rubidium potassium scandium fluoride Rb₂KScF₆ (I4/m, tetragonal) by DFT-r2SCAN => mean Bader charge (Rb) 0.91 e, mean Bader charge (K) 0.89 e, mean Bader charge (Sc) 2.23 e, mean Bader charge (F) -0.82 e
TlMnICl₂ (P2₁/m, monoclinic) by r²SCAN+U+rVV10 => electrons per atom (filled shells, Tl 6s) 2.0, band centre from the valence band top (filled shells, Tl 6s) -3.49 eV, electrons per atom (filled shells, Tl 6p) 0.8, electrons per atom (filled shells, Mn 3d) 5.2, band centre from the valence band top (filled shells, Mn 3d) -3.22 eV, electrons per atom (filled shells, I 5p) 5.4
Sc₆SiP₂S₃ (C2/m, monoclinic) by DFT-r2SCAN => formation energy -1.79 eV/atom
Nb3MnGa2C2 (P3m1) by DFT-r2SCAN => site moments (Mn) 2.91 μB
intermetallic Ti₂MoSn (P4/mmm, tetragonal) by PET-OMat-S (machine-learned potential) => lowest optical phonon at the zone centre (negative if imaginary) 133.5 cm⁻¹
GaS (R-3m), -1% biaxial strain in the (10-10) plane by HSE06+D3 => lattice constant c 23.48 Å, density 3.900 g/cm³, mean distance to the nearest neighbour 2.322 Å, shortest distance from Ga to its first shell of neighbours 2.322 Å, longest distance from Ga to its first shell of neighbours 2.446 Å, strain normal to the (10-10) plane 0.152 % [experiment: unstrained GaS (3-layer polytype, R-3m): a = 3.605, c = 23.45 Å (powder X-ray diffraction); unstrained GaS (hexagonal (lamellar), P63/mmc): density = 3.86 g/cm³]
BiScSbO6 (P-31c) by DFT-r2SCAN => states at the Fermi level 0.30 per eV per atom
Lu4Zr3O12 (P1), holes by r²SCAN + spin-orbit coupling (remark: The holes are so heavy that they may hop rather than move in bands, which the calculation assumes) => highest power factor over relaxation time (300 K) 5.4 ×10¹⁰ W/(m K² s), highest power factor over relaxation time (600 K) 5.7 ×10¹⁰ W/(m K² s), highest power factor over relaxation time (900 K) 5.8 ×10¹⁰ W/(m K² s)
intermetallic CuAu₂ (I4/mmm, tetragonal) by DFT-r2SCAN => interband ε2 (0.5 eV) 38, interband ε2 (0.75 eV) 16, interband ε2 (1 eV) 6.5, interband ε2 (1.25 eV) 3.4, interband ε2 (1.5 eV) 1.9, interband ε2 (2 eV) 6.4
rubidium palladium platinum oxide Rb₂Pd₃PtO₆ (R3̄m, rhombohedral) by r²SCAN + spin-orbit coupling => r2SCAN gap with the coupling 1.20 eV
intermetallic V₆Mo₅Ir (Immm, orthorhombic), neutral Mo_V defect (8-fold site), simulation box of 24 atoms by r²SCAN+D3(BJ)+SOC => density of states within about 0.4 eV of the Fermi level 0.544 states/eV per atom
Cs₅N₂I₄ (P2/m, monoclinic) by r²SCAN+rVV10 => mean Bader charge (Cs) 0.80 e, mean Bader charge (N) -0.39 e, mean Bader charge (I) -0.81 e